formula	volume of the conventional unit cell (experimental) [Å³]
K2HgH2Cl4O (Pbam, 40 atoms per cell, diffraction)	855
CeIn3 (AuCu3 type, Pm-3m, 4 atoms per cell)	103.2
ZrHg3 (Pm-3m, 4 atoms per cell, diffraction)	83.18
H17C6NF2 (P212121, Z = 4, 293 K, diffraction)	893.4
Fe3Al (DO3, Fm-3m, 16 atoms per cell, quoted for 25-35 at.% Al)	193.1
Mn4Si7 (tetragonal, P-4c2, Z = 4, polycrystal, X-ray diffraction)	533.9
COS (F0_2, R3m, hexagonal axes, Z = 3, below 135 K)	196
LaTiO3 (orthorhombic GdFeO3-type perovskite, Pnma, Z = 4, 298 K, Pnma setting, diffraction)	249.7
CeO2 (cerianite (fluorite type), Fm-3m, 12 atoms per cell, approximate value)	159.2
Y3Fe5O12 (garnet, Ia-3d, 160 atoms per cell)	1907
OsC4Cl2O4 (C2/c, Z = 4, diffraction)	789.8
La2GeI2 (P-3m1, Z = 1)	186.4
C3H8O2NCl (P21/c, Z = 4, 150 K, diffraction)	580.3
YbCeSe3 (Cmcm, Z = 4)	519.6
Zn(OH)2 (CdI2 type (C6), P-3m1, Z = 1)	41.07
N2 (β, hexagonal, P63/mmc, 4 atoms per cell)	94.79
GeP3 (R-3m, hexagonal axes, 24 atoms per cell, diffraction)	427.5
Ba2MnZn2As2O2 (I4/mmm, 18 atoms per cell, 295 K, powder neutron diffraction)	351.1
VAg2PO6 (C2/m, Z = 4, diffraction)	493.2
USb (NaCl type, Fm-3m, Z = 4, x-ray diffraction)	237.2
Pb3P2S8 (cubic, P213, Z = 4)	1309
Ca3Tl2O6 (Pbam, 44 atoms per cell, diffraction)	619.6
Nb3Au (A15, Pm-3n, 8 atoms per cell, arc-melted, annealed in vacuum 1 week at 1400 C)	140.8
NO2 (Im-3, 36 atoms per cell, single crystal, 20 K, single-crystal neutron diffraction)	455.4
YPd2P2 (ThCr2Si2 type, I4/mmm, 10 atoms per cell, X-ray powder diffraction)	161.8
Li3N (P6/mmm, Z = 1, diffraction)	45.43
MgS (NaCl, Fm-3m, 8 atoms per cell, 298 K)	139.8
MnH10S2N4O8 (P-1, Z = 1, 120 K, diffraction)	222.8
NaTbSe2 (NaFeO2 type, R-3m, hexagonal axes, Z = 3)	309
DyBiPt (F-43m, Z = 4, single crystal)	293.3
Ho12InPt7 (I4/mcm, Z = 4, diffraction)	1869
GdCd4B3O10 (Cm, 36 atoms per cell, 293 K, diffraction)	433.6